Simulation summary

Rh$_{6}$CrMo (P-6m2, #187), double counting: fixed, bands: r2scan, kelvin: 600 / r2SCAN+DMFT at 600 K with a fixed double counting, paramagnetic / paramagnet's gap by DMFT 0.0 eV / mass enhancement by DMFT 1.48 / electronic heat capacity coefficient γ by DMFT, per formula unit 26.1 mJ/(mol K²) / lasting local moment by DMFT 1.17 μB / instantaneous local moment by DMFT 2.45 μB
NbAl2 (P2/m) / GGA-PBEsol / volume 15.9 Å³/atom
TiNbSn (Cmcm) / r²SCAN / nearest neighbours (Nb–Sn) 2.89 Å / nearest neighbours (Ti–Sn) 2.90 Å
Cr$_{6}$La$_{6}$O$_{17}$ (310) (C2, #5) / r2SCAN+U / surface energy 1.44 J/m2
InMn$_{8}$Nb$_{3}$ (Cm, #8) / r²SCAN / elastic constant (C44) 72.6 GPa / elastic constant (C55) 67.7 GPa / elastic constant (C66) 87.3 GPa / elastic constant (C15) -11.7 GPa / elastic constant (C25) 3.2 GPa / elastic constant (C35) 6.6 GPa
Cr$_{2}$MnTeO$_{8}$ (Cmmm, #65) / r2SCAN+U / vibrational free energy (50 K) 80 meV/atom / vibrational free energy (100 K) 79 meV/atom / vibrational free energy (200 K) 74 meV/atom / vibrational free energy (298 K) 63 meV/atom / vibrational free energy (600 K) -6 meV/atom / vibrational free energy (1000 K) -150 meV/atom
PdCsP$_{2}$O$_{7}$ (C2, #5) / r²SCAN / electrons per atom (filled shells, Cs 5p) 6.0 / band centre from the valence band top (filled shells, Cs 5p) -6.24 eV / electrons per atom (filled shells, Pd 4d) 8.2 / band centre from the valence band top (filled shells, Pd 4d) -2.73 eV / electrons per atom (filled shells, P 3p) 1.1 / band centre from the valence band top (filled shells, P 3p) -6.07 eV
W$_{2}$Nb$_{3}$ (R-3m, #166) / PET-OMAD-S (machine-learned potential) / shear modulus (Hill average) 58.15 GPa / Young's modulus (Hill average) 158.8 GPa / elastic constant C11 272.9 GPa / elastic constant C12 159.4 GPa / elastic constant C13 161.5 GPa / elastic constant C33 263.9 GPa
Bi$_{2}$AgF$_{12}$ (P-1, #2) / HSE / sizes of the largest moments within atomic spheres (Ag) 0.66 μB
Ge$_{3}$SSe$_{5}$ (P3m1, #156) / rVV10 / density of states within about 0.2 eV of the Fermi level 0.342 states/eV per atom
Pt$_{5}$Ta (C2/m, #12), biaxially strained by -3% in the (001) plane / MACE-MPA-0 (machine-learned potential) / lowest optical phonon at the zone centre (negative if imaginary) 93.81 cm⁻¹
MoW$_{3}$Te$_{2}$Se$_{6}$ (P-6m2, #187) / HSE / electronic permittivity 12.5 / refractive index 3.54 / birefringence 1.380 / reflectance below the gap 0.313 / electronic polarisability 49.6 Å³ per formula unit
Ga$_{2}$In$_{2}$P$_{3}$As (Pm, #6), biaxially strained by +1.5% in the (001) plane / r²SCAN / lattice constant a 7.111 Å / lattice constant b 4.108 Å / lattice constant c 7.015 Å / density 4.622 g/cm³ / mean distance to the nearest neighbour 2.447 Å / shortest distance from P to its first shell of neighbours 2.373 Å
amorphous Ge–Te–S (8 at.% Ge, 60 at.% Te and 32 at.% S) / r2SCAN+rVV10 (remark: a learned potential made the glass; this method failed its lab check; its conductivities tend to be low) / Allen-Feldman thermal conductivity (600 K) 0.138 W/(m K)
Pd$_{3}$V (P6$_{3}$/mmc, #194) / HSE / volume 15.0 Å³/atom; vs experiment: Pd3V (I4/mmm): volume = 14.34 Å³/atom (diffraction)
Cs2SnGe3O9 (P63/m) / r2SCAN shifted to the HSE06 gap / refractive index at long wavelengths 1.73 / electronic permittivity 2.98 / refractive index at 589 nm 1.75 / birefringence at long wavelengths 0.031 / birefringence at 589 nm 0.033 / Abbe number 48
NiMnO$_{2}$ (Cmmm, #65) / GGA-PBEsol / volume 9.4 Å³/atom
ZrSc$_{3}$B$_{8}$ (P6/mmm, #191) / r²SCAN / interband ε2 (3 eV) 13 / interband ε2 (5 eV) 7.7
Ga$_{2}$Cs$_{2}$BrCl$_{5}$ (P1, #1) / HSE (remark: doubtful: it includes the strain energy of another functional's geometry) / energy of mixing from CsGaCl3 and CsGaBr3 in the P-1 structure 2.815 meV/atom
K2ReOCl5 (Pnma), (100) surface, ending in half a plane of Cl over Cl / r2SCAN+rVV10 / outer atoms move out from slab middle (Cl) -0.11 Å
MnCu$_{2}$Te$_{2}$ (F-43m, #216) / r²SCAN / vibrational free energy (50 K) 21 meV/atom / vibrational free energy (100 K) 14 meV/atom / vibrational free energy (200 K) -13 meV/atom / vibrational free energy (298 K) -51 meV/atom / vibrational free energy (600 K) -214 meV/atom / vibrational free energy (1000 K) -489 meV/atom
BiZr$_{3}$ (P2$_{1}$/m, #11) / r²SCAN / bulk modulus 87 GPa
PtCoFe$_{10}$ (P-1, #2) / GGA-PBEsol / formation energy -0.01 eV/atom
cubic diamond (C), complex of a substitutional tin dopant and a substitutional germanium dopant / HSE (remark: Ge_C–Sn_C(0) may not be converged) / net spin moment (charge 0) 0 μB